Calculated properties

1. orthorhombic CoPTe (Pca21, orthorhombic): r2SCAN+SOC valence-band spin-splitting energy 90 meV, conduction-band spin splitting Δ_c 4 meV
2. tetragonal Hf2ZrNb (P4/mmm, tetragonal): DFT-r2SCAN magnitude of the Zr quadrupole coupling constant 18.6 MHz, Zr NQR frequency ν_NQR (highest line) 5.59 MHz, principal component of the electric field gradient at the niobium site 6.86 ×10²¹ V/m², EFG asymmetry parameter η at the Nb site 0.00, magnitude of the Nb quadrupole coupling constant 53.1 MHz, Nb NQR frequency ν_NQR (highest line) 8.84 MHz
3. triclinic BaLa2(TeO6)(O2) (P-1, triclinic): DFT-r2SCAN rms vibrational amplitude of Te in the a direction at 298 K 0.076 Å, b-axis RMS displacement of Te at 298 K 0.075 Å, u_rms of Te along c at 298 K 0.072 Å, rms vibrational amplitude of O in the a direction at 298 K 0.134 Å, b-axis RMS displacement of O at 298 K 0.129 Å, u_rms of O along c at 298 K 0.114 Å
4. monoclinic MnCrF5 (C2/c, monoclinic): HSEsol largest single-site spin moment (m_max) 4.651 μ_B
5. monoclinic Li2CeYTe4 (P2/m, monoclinic): r2SCAN+rVV10 principal component of the electric field gradient at the yttrium site -0.42 ×10²¹ V/m², EFG asymmetry parameter η at the Y site 0.13
6. tetragonal Cu3CoS4 (I-42m, tetragonal): DFT-r2SCAN (remark: metallic, and in good metals electrons carry most of the heat) ratio of bulk modulus to shear modulus 4.01, P-wave velocity V_P 5.05 km/s, transverse sound velocity 2.18 km/s, average speed of sound 2.47 km/s, Debye temperature T_D 285 K, minimum lattice thermal conductivity 0.79 W/m·K
7. chalcopyrite CuAlS2 (I-42d, tetragonal): DFT-HSE06 (remark: without LO-TO splitting) highest Γ-point phonon frequency 444 cm-1; vs experiment: highest zone-centre phonon 446 cm⁻¹ (single crystal, 300 K, Raman scattering)
8. KHC3O2 (P21/c): DFT-r2SCAN magnitude of the H quadrupole coupling constant 0.194 MHz, H NQR frequency ν_NQR (highest line) 0.151 MHz
9. La2MgVO6 (R-3): DFT-HSE06 calculated lowest direct bandgap 2.90 eV
10. monoclinic Ca5GeSe6 (C2/m, monoclinic): r2SCAN+rVV10 incompressibility 55 GPa
11. cubic MgCu4In (F-43m, cubic): DFT-r2SCAN Fermi-level density of states 0.43 per eV per atom
12. La3ZrAs4 (Cmmm): r2SCAN+rVV10 principal component of the electric field gradient at the zirconium site -2.01 ×10²¹ V/m², EFG asymmetry parameter η at the Zr site 0.51, magnitude of the Zr quadrupole coupling constant 8.56 MHz, Zr NQR frequency ν_NQR (highest line) 2.45 MHz
13. trigonal BiInSnBr6 (P-31c, trigonal): r2SCAN+SOC valence-band spin-splitting energy 0.00 meV, valence-band spin-splitting coefficient α 0.00 eV Å, conduction-band spin splitting Δ_c 0.00 meV, CB spin-splitting coefficient α 0.00 eV Å
14. tetragonal MgNiRh2 (I-4m2, tetragonal): DFT-r2SCAN ρλ product along the least favorable axis 17.6 ×10⁻¹⁶ Ω m²
15. tetragonal BiCrTiO6 (P42nm, tetragonal): r2SCAN+U and HSE06 ε_s 24.6
16. monoclinic La3Ag4Al2 (C2/m, monoclinic): DFT-r2SCAN principal component of the electric field gradient at the aluminum site 2.11 ×10²¹ V/m², EFG asymmetry parameter η at the Al site 0.53, magnitude of the Al quadrupole coupling constant 7.50 MHz, Al NQR frequency ν_NQR (highest line) 2.14 MHz